C49 HfSi2 (Cmcm): calculated and measured properties

Thermal expansion at 300 K. Measurements give 8.6 10⁻⁶/K (298 K). Calculations give 8.7 10⁻⁶/K with r²SCAN, 8.764 10⁻⁶/K with PET-OMAD-S (machine-learned potential) and 8.274 10⁻⁶/K with GGA-PBEsol.

Resistivity at 300 K. Measurements give 60 μΩ cm (orthorhombic, 298 K). Calculations give 16.79 μΩ cm with r²SCAN, 17 μΩ cm with PBEsol + spin-orbit coupling, 18.2 μΩ cm with the Boltzmann equation for a metal (on r²SCAN's electron-phonon coupling, with PBEsol's spin-orbit correction) and 15.98 μΩ cm with GGA-PBEsol.

Volume. Measurements give 16.23 Å³/atom (diffraction). Calculations give 16.21 Å³/atom with HSE, 16.16 Å³/atom with r²SCAN+SOC, 16.07 Å³/atom with r²SCAN+rVV10, 16.45 Å³/atom with CHGNet 0.3.0 (machine-learned potential), 16.39 Å³/atom with GGA-PBE, 15.54 Å³/atom with LDA, 16.05 Å³/atom with r²SCAN+D4, 15.87 Å³/atom with GGA-PBEsol, 16.03 Å³/atom with OFR2, 15.76 Å³/atom with AM05, 16.41 Å³/atom with SevenNet-l3i5 (machine-learned potential), 16.19 Å³/atom with r²SCAN, 16.04 Å³/atom with r²SCAN+rVV10+SOC and 16.12 Å³/atom with vdW-DF3-opt1.

Band gap. Experiment gives 0 eV (metallic, no gap). Calculations give 0.00 eV with rev-vdW-DF2, 0.00 eV with GGA-PBE, 0.00 eV with r²SCAN, 0.00 eV with vdW-DF-cx, 0.00 eV with SCAN, 0.00 eV with r²SCAN+rVV10, 0.00 eV with GGA-PBEsol, 0.00 eV with HSE, 0.00 eV with optB88-vdW, 0.00 eV with BLYP, 0.00 eV with LDA, 0.00 eV with r²SCAN+rVV10+SOC, 0.00 eV with r²SCAN+D4 and 0.00 eV with WC.

Density. Measurements give 8.03 g/cm³ (theoretical density), 8.04 g/cm³, 7.98 g/cm³ (theoretical density) and 7.981 g/cm³ (X-ray). Calculations give 8.07 g/cm³ with OFR2, 8.08 g/cm³ with r²SCAN+rVV10, 8.09 g/cm³ with r²SCAN+D4, 8.02 g/cm³ with r²SCAN, 7.926 g/cm³ with GGA-PBE and 8.172 g/cm³ with GGA-PBEsol.

Heat capacity at 300 K. In the lab it is 66.53 J/(mol K) (heat capacity, 298.15 K). Calculations give 67.02 J/(K mol HfSi2) with GGA-PBEsol, 67.2 J/(K mol HfSi2) with r²SCAN and 66.93 J/(K mol HfSi2) with PET-OMAD-S (machine-learned potential).

Lattice thermal conductivity at 300 K. Experiment gives 18 W/(m K) (thermal conductivity, 298 K). Calculations give 21 W/(m K) with r²SCAN.

Plasma energy. Measurements give 1.5 eV (Drude parameters from optical data collated by Nava et al.). Calculations give 3.92 eV with r²SCAN, from the Fermi surface, 3.97 eV with r²SCAN, 3.9 eV with r²SCAN+rVV10, from the Fermi surface, 3.885 eV with GGA-PBE, 3.96 eV with r²SCAN, from the optical spectrum, 3.81 eV with GGA-PBEsol, 3.95 eV with r²SCAN+rVV10, from the optical spectrum and 3.7 eV with PBEsol + spin-orbit coupling.